## Rb2Pd3Se4 in Fddd, F on Se's site
r²SCAN+rVV10 with HSE06 band edges results
number of unpaired electrons in the +1 charge state: 0.00
number of unpaired electrons in the 0 charge state: 1
number of unpaired electrons in the -1 charge state: 0.00

## Ba2CuTaS5 in Cmc21
DFT (r2SCAN) results
density of states at the Fermi level with spin-orbit coupling: 0.10 per eV per atom

## Li2Mg[B6O7(OH)6]2·2H2O in P-1
r²SCAN+rVV10 results
hydrostatic pressure coefficient of the energy gap: 148 meV/GPa
computed slope of E_g versus the natural logarithm of volume: -4.01 eV
computed V(∂E_g^dir/∂V): -4.64 eV
bulk modulus of elasticity: 27.0 GPa

## NiAgAu2 in P4/mmm
DFT (r2SCAN) results
L* (CIELAB colour): 83
CIE a*: 0.00
CIE 1976 b* coordinate: 5
CIELAB chroma C*: 5

## zinc-blende GaSb in F-43m, +1.5% biaxial strain in the (110) plane
hybrid DFT (HSE06) results
computed energy gap: 0.50 eV
lab value: unstrained GaSb (sphalerite, F-43m): band gap 0.7 eV

## MgMnSiO4 in Pnma
r²SCAN+U results
average Mg vibrational frequency ω_av: 325 cm⁻¹
average Mn vibrational frequency ω_av: 190 cm⁻¹
average Si vibrational frequency ω_av: 587 cm⁻¹
average O vibrational frequency ω_av: 488 cm⁻¹

## scheelite lutetium niobate, zirconium incorporated on the lutetium sublattice (Zr_Lu)
r²SCAN with HSE06 band edges results
remark: further charges may be stable
(0/+) CTL above the VBM: 4.38 eV
(0/+) CTL below the CBM: 0.97 eV

## Ni2PdTe4 in Fd-3m
DFT (r2SCAN) results
mean Bader charge on nickel atoms: 0.10 e
mean Bader charge on palladium atoms: -0.25 e
mean Bader charge on tellurium atoms: 0.01 e

## LaCm3O4Cl4 in Amm2
r²SCAN shifted to the HSE06 gap results
E_onset (direct absorption, α = 1/μm): 5.80 eV
computed E_onset − E_g: 0.29 eV
E_onset (direct absorption, α = 10/μm): 6.04 eV
coefficient of direct absorption for 589 nm light: 0.00 per μm
limiting efficiency of a 0.5-micrometre-thick solar cell based on the direct absorption spectrum: 0.0 %

## CaPb4Te5 in I4/mmm
r²SCAN+rVV10 results
lead 6s occupation number per atom: 1.9
band center ε_6s − E_VBM of occupied Pb states: -7.49 eV
lead 6p occupation number per atom: 1.8
tellurium 5s occupation number per atom: 1.8
band center ε_5s − E_VBM of occupied Te states: -10.57 eV
tellurium 5p occupation number per atom: 4.6

## FeTi3TaO10 in P42nm
r²SCAN+U results
net magnetization: 0.00 μB/atom

## Cu3Zn in Pm-3m
DFT (r2SCAN) results
intraband plasma frequency: 9.14 eV
Fermi velocity v_F (rms): 11.6 ×10⁵ m/s
ρ_0 × λ: 6.96 ×10⁻¹⁶ Ω m²

## CuNi2TeO6 in P1
r²SCAN+U results
hull distance: 26 meV per atom
density: 6.37 g cm⁻³
energy of formation including the spin-orbit interaction: -1.133 eV per atom

## HgPuO4 in P21/c
DFT (r2SCAN) results
m_e* along c: 2.2 mₑ
effective mass of electrons along the crystallographic b axis: 3.1 mₑ
electron effective mass m* parallel to the reciprocal axis a*: 5.6 mₑ

## Cs2Al2O(AsO4)2 in P-1, evaluated at temperature T = 300 K
DFT (r2SCAN) results
lattice thermal conductivity along the a axis within a single 100 nm grain: 1.3 W/(m K)
lattice thermal conductivity along the b axis within a single 100 nm grain: 1.4 W/(m K)
single-grain lattice thermal conductivity κ_l (c axis, 100 nm grain): 0.69 W/(m K)

## Ca4AgAuN2 in Amm2
DFT (r2SCAN) results
density of states at the Fermi level with spin-orbit coupling: 0.04 per eV per atom

## Ca5CuPb3 in P63/mcm, (11-22) surface
DFT (r2SCAN) results
surface formation energy: 0.61 J/m^2

## GdZnSbO in P4/nmm
DFT (r2SCAN) results
gadolinium 5d occupation number per atom: 1.4
band center ε_5d − E_VBM of occupied Gd states: -4.90 eV
gadolinium 4f occupation number per atom: 7.1
band center ε_4f − E_VBM of occupied Gd states: -5.69 eV
zinc 3d occupation number per atom: 10
band center ε_3d − E_VBM of occupied Zn states: -7.96 eV

## molybdenum trioxide in P6/mmm
hybrid DFT (HSE06) results
computed energy gap: 0.89 eV
lab value: MoO3 (orthorhombic alpha-MoO3, Pnma): band gap 3.2 eV

## Y2TeO6 in P21/c
DFT (r2SCAN) results
ΔE_f: -2.72 eV per atom

## La3AgAl3Si2 in P-62m
DFT (r2SCAN) results
V_zz(La): 6.03 ×10²¹ V/m²
asymmetry parameter η of the La EFG tensor: 0.00
abs(C_Q) for La: 30.0 MHz
highest La NQR frequency: 6.43 MHz
V_zz(Ag): -3.05 ×10²¹ V/m²
asymmetry parameter η of the Ag EFG tensor: 0.00

## K4ZnAs2 in R-3m
r²SCAN+rVV10 and r²SCAN results
electron Fröhlich coupling constant: 1.32
binding energy of the electron polaron: 24 meV
polaron effective mass m*_p (electron): 0.33 mₑ
dimensionless Fröhlich hole–phonon coupling constant: 4.66
h⁺ polaron binding energy: 87 meV
effective longitudinal optical phonon frequency: 18 meV

## L21 ScAu2Al
DFT (r2SCAN) results
ΔE_f: -0.73 eV per atom

## LaMg3Ag4 in R-3m
DFT (r2SCAN) results
interband contribution to ε_2 at 3 eV: 7.1
interband contribution to ε_2 at 5 eV: 4.3

## La2WO6 in C2/c
DFT (r2SCAN) results
atomisation energy per atom including spin-orbit effects: 6.86 eV per atom

## Ca6In2O in Fm-3m
DFT (r2SCAN) results
V/N: 27.3 A^3/atom

## HfMn2Ni9 in P4/mmm
hybrid DFT (HSE06) results
near-Fermi-level density of states (DOS, window half-width ≈ 0.4 eV): 0.253 states/eV per atom
spin polarization near E_F: -26.82 %
largest single-site spin moment (m_max): 3.972 μ_B

## YNiH6 in R-3m
DFT (r2SCAN) results
V/N: 7.8 A^3/atom

## Ti2IrZn in Cmcm
DFT (r2SCAN) results
density: 9.82 g cm⁻³

## NiIr3 in R-3m
DFT (r2SCAN) results
resistivity–mean free path product along the worst axis: 6.02 ×10⁻¹⁶ Ω m²
spin polarization of the current: 1 %

## CuInGeS4 in I-4, at 600 K
DFT (r2SCAN) results
lattice contribution to the thermal conductivity: 3.3 W/(m K)
phonon thermal conductivity of the isotopically pure crystal: 3.3 W/(m K)
lattice thermal conductivity at a crystallite size of 100 nm: 2.0 W/(m K)
lattice contribution to the thermal diffusivity: 1.8 mm²/s
C_V/V: 1.80 MJ/(m³ K)
heat-capacity-weighted phonon–phonon linewidth in per cent of frequency: 4.7

## silicon monoselenide in Cmc21
DFT (r2SCAN) results
ΔE_f: -0.34 eV per atom